Calculated properties

compound & space group & case & functional & remark & result & experiment \\
\hline
L12 Ni$_{3}$Si & - & - & AM05 & - & volume per atom 10 Å^3/atom & - \\
InGaS2 & Pmn21 & - & r²SCAN+rVV10 & - & mass density 4.70 g/cm³; decomposition energy (negative if stable) 47 meV/atom; E$_{coh}$ per atom 3.65 eV per atom & - \\
Na2ZnGeO4 & Pc & - & r2SCAN & - & theoretical smallest valence-to-conduction band separation at the same k-point 3.41 eV & - \\
TiAgGa2 & P4/mmm & - & PBEsol & - & lowest ω$_{opt}$(Γ) (< 0 if imaginary) 110.6 cm-1; 300 K lattice-scattering resistivity in the basal plane 17.61 μΩ·cm; phonon-limited resistivity along the c axis at 300 K 10.79 μΩ·cm; electron-phonon mass enhancement parameter λ 0.225; 300 K electron mean free path 10.62 nm & - \\
NaRhF4 & Cmmm & - & r2SCAN & - & net magnetic moment μ 0.0 μB per atom & - \\
trigonal Zn(OH)F & P3m1 & compare: structure & PBE & - & volume per atom (PBE) 10.43 Å^3/atom; ΔE$_{f}$ (PBE) -1.596 eV per atom & Zn(OH)F (Pnma): volume 9.38 Å³/atom (diffraction) \\
tetragonal Ba$_{3}$In$_{2}$O$_{5}$Cl$_{2}$ & I4/mmm & - & r2SCAN & - & net magnetic moment μ 0.0 μB per atom & - \\
tetragonal ReSTe & I$\bar{4}$m2 & - & PBEsol & - & cell length a 7.093 Å; unit-cell edge length c 10.03 Å & - \\
cubic Na$_{2}$YTl & Fm$\bar{3}$m & - & r2SCAN & - & volume per atom 26 Å^3/atom & - \\
WMoO6 & Pm & sheet, 2 layers & rev-vdW-DF2 & - & cleaving energy 0.3 J/m^2 & - \\
hexagonal YSeH & P$\bar{6}$m2 & uniaxial [11$\bar{2}$0] strain of +2.4%, laterally clamped & optB86b-vdW & - & theoretical min. direct gap 1.815 eV & - \\
trigonal BaCa$_{2}$F$_{6}$ & P$\bar{3}$m1 & under biaxial strain of +1.6% in the (0001) plane & r2SCAN & - & theoretical band gap 7.3 eV & - \\
orthorhombic V$_{2}$O$_{5}$ & Fdd2 & - & r²SCAN+U & - & mass density 2.38 g/cm³; decomposition energy (negative if stable) 51 meV/atom & V2O5 (α, Pmmn): density 3.4 g/cm³ \\
LuReB4 & Cmmm & - & PBEsol & - & formation energy -0.6 eV per atom & - \\
KLuTi2O6 & Pmc21 & - & r²SCAN+U & - & formation energy -3.3 eV per atom & - \\
3R-WS$_{2}$ & - & 2D slab, 4 layers thick & LDA & - & cleaving energy 0.2 J/m^2 & - \\
tetragonal RbCuZnS$_{2}$ & I$\bar{4}$m2 & - & r²SCAN+rVV10 & - & mass density 4.51 g/cm³; decomposition energy (negative if stable) 11 meV/atom; E$_{coh}$ per atom 3.48 eV per atom & RbCuZnS2 (tetragonal): density 4.34 g/cm³ (calculated from X-ray cell) \\
orthorhombic Pt$_{2}$SBr$_{2}$ & Pmmm & start: r²SCAN & GW (G0W0@r²SCAN) & - & theoretical band gap 1.5 eV & - \\
Nb2Si2C3 & I4/mmm & - & PBEsol & without LO-TO splitting & highest optical phonon frequency at Γ 727 cm-1 & - \\
trigonal MoAlN$_{2}$ & P3m1 & - & PET-OMat-S (machine-learned potential) & - & lowest ω$_{opt}$(Γ) (< 0 if imaginary) 201.9 cm-1 & - \\
orthorhombic Na$_{2}$NiO$_{2}$ & Immm & - & r²SCAN+rVV10 & - & mass density 3.79 g/cm³; decomposition energy (negative if stable) 8 meV/atom; E$_{coh}$ per atom 3.98 eV per atom & - \\
cubic CsAu & Pm$\bar{3}$m & under biaxial strain of +0.8% in the (110) plane & AM05 & - & E(ε) − E(0) 0.473 meV/atom; average of the two in-plane principal stresses (tension taken as positive) 0.218 GPa & - \\
cubic Cs$_{3}$Mn$_{2}$O$_{5}$ & I2$_{1}$3 & - & r²SCAN+U & - & volume per atom 22 Å^3/atom & - \\
tetragonal Zr$_{2}$Nb$_{7}$Ga & P4/mmm & - & PBE & - & shear modulus μ 20 GPa; Young's modulus of elasticity 56 GPa & - \\